First-principles data

formula; symmetry; system; theory; result; measured
NiCo2F6; P4_2/mnm; -; r2SCAN+U; "m_h* (ab plane) 15 mₑ; hole effective mass along [001] 33 mₑ"; -
monoclinic LaVO4; -; vanadium self-interstitial; r2SCAN with HSE06 band edges; "ZPL energy for hole capture by the +2 charge state 2.58 eV; Franck–Condon shift for hole capture at charge +2 0.93 eV; mean phonon energy of the q → q + 1 hole-capture transition with q = +2 60 meV; lower bound on the Huang–Rhys factor S for hole capture in charge state +2 15.6; PL band maximum ħω_max for radiative capture of a VBM hole in charge state +2 1.65 eV"; -
PtAsP; P2_13; -; r2SCAN; heat of formation -0.68 eV/atom; -
ZnMn4Se8; F-43m; -; r2SCAN; "n(Zn 3d) per atom summed over filled states 10; occupied Zn 3d band centre relative to E_F -7.21 eV; n(Mn 3d) per atom summed over filled states 5.3; occupied Mn 3d band centre relative to E_F -3.60 eV; n(Se 4p) per atom summed over filled states 4.7; occupied Se 4p band centre relative to E_F -3.13 eV"; -
SrMgAgSn2; I-4m2; +3% uniaxial strain along [001]; HSE06; mean atomic volume 27.1 Å³/atom; -
B-Ta2O5; C2/c; -; HSEsol; theoretical direct gap E_g,dir 4.754 eV; Ta2O5 (Amm2): band gap = 4.0 eV (powder, diffuse reflectance)
MnIn2F4; I4/mmm; -; r2SCAN+U; "ab-plane effective electron mass 0.50 mₑ; m_e* along c 0.65 mₑ"; -
Ti2Ge; I4/mmm; -; r2SCAN; "n(Ti 3d) per atom summed over filled states 3.0; occupied Ti 3d band centre relative to E_F -1.42 eV; n(Ge 4s) per atom summed over filled states 1.4; occupied Ge 4s band centre relative to E_F -9.00 eV; n(Ge 4p) per atom summed over filled states 3.3; occupied Ge 4p band centre relative to E_F -2.87 eV"; -